formula & symmetry & system & experiment & method & remark & result \\
\hline
double perovskite CoFeO$_{6}$Sr$_{2}$ & #225 & - & - & r²SCAN+U & - & crystal density 5.68 g/cm^3; formation energy with respect to competing phases 43 meV atom⁻¹; DOS at E$_{F}$ 0.14 per eV per atom \\
Cl$_{6}$Mg$_{2}$Sn & #162 & - & - & DFT (r2SCAN) & - & ε$_{∞}$ (r2SCAN) 3.27 \\
Al$_{4}$EuIrSi$_{2}$ & #123 & - & saturation moment per atom 0.875 μB (tetragonal ordered KCu4S3-type, single crystal, 2 K, isothermal magnetization) & DFT (r2SCAN) & - & largest atomic magnetic moment 6.78 μB; μ_0M_s 0.00 T; absolute spin polarisation at the Fermi level 0.0 %; min(E$_{non}$-FM) − E$_{FM}$ -1 meV per magnetic atom \\
molybdenum (Mo) & - & +1.6% isotropic strain within the (001) plane & unstrained Mo (Im-3m): resistivity 5 μΩ cm; unstrained Mo (bcc, Im-3m): electron–phonon coupling constant 0.41 & DFT-PBEsol & - & e-ph resistivity at 300 K (I ∥ ab) 5.952 μΩ cm; phonon-limited resistivity along the c axis at 300 K 5.787 μΩ cm; total EPC strength λ 0.446; conduction-electron mean free path at 300 K 11.77 nm \\
Ba2TiSnO6 & Amm2 & -1% uniaxial strain along [001] & - & DFT (r2SCAN) & - & E$_{strained}$ − E$_{unstrained}$ 1.055 meV atom⁻¹; uniaxial stress (+ tensile, − compressive) -2.189 GPa \\
GaIn$_{2}$N$_{3}$ & #164 & in the In$_{2}$AlN$_{3}$ lattice & - & DFT-PBEsol & - & nearest-neighbor distance averaged over all atoms 2.208 Å; average distance from the Ga site to its 6 nearest neighbors 2.150 Å \\
B$_{4}$CoV$_{3}$ & #71 & - & - & DFT-PBE & - & crystal density 5.54 g/cm^3; formation energy with respect to competing phases 364 meV atom⁻¹; E$_{coh}$ 6.15 eV atom⁻¹; DOS at E$_{F}$ 0.52 per eV per atom \\
B$_{2}$PSb & #160 & +3% [0001] uniaxial strain, lateral dimensions fixed & - & PBE+D3 & doubtful: the gap is so narrow that the bands may be inverted & average electron effective mass 0.33 m_e \\
C$_{2}$O$_{7}$Ti$_{2}$ & #12 & - & - & r²SCAN+D4 & - & static dielectric constant ε$_{0}$ 18.0 \\
Li2MnO3 & Immm & - & Li2MnO3 (C2/m): volume 8.24 Å³/atom (diffraction) & r²SCAN+U & - & mean atomic volume 8.0 Å^3/atom \\
B$_{4}$FeLu & #65 & - & - & DFT (r2SCAN) & the magnetic order is undecided & largest atomic magnetic moment 1.51 μB; μ_0M_s 0.30 T; absolute spin polarisation at the Fermi level 8 %; min(E$_{non}$-FM) − E$_{FM}$ 1 meV per magnetic atom \\
AgPb$_{3}$ & #221 & - & - & DFT-PBEsol & - & incompressibility 55 GPa \\
CaF$_{4}$Pd & #140 & - & - & hybrid DFT (HSE06) & - & mean atomic volume 13.7 Å^3/atom \\
LaNa$_{3}$Sb$_{2}$ & #11 & - & - & r²SCAN with spin-orbit coupling & - & r2SCAN spin splitting at the valence band maximum 0.000 meV; r2SCAN-calculated Rashba SOC parameter α of the VB edge 0.00 eV Å; CB-edge spin splitting Δ$_{c}$ from r2SCAN 0.000 meV; α$_{R}$ (CBM, r2SCAN) 0.00 eV Å; r2SCAN VBM valley splitting 0.000 meV \\
BiCsF$_{6}$Rb$_{2}$ & #47 & - & - & hybrid DFT (HSE06) & - & calculated direct gap E$_{g}$^dir 6.23 eV; crystal density 5.01 g/cm^3 \\
AlBe$_{2}$LiTe$_{4}$ & #121 & - & - & r²SCAN+rVV10 & - & mean atomic volume 25.6 Å^3/atom \\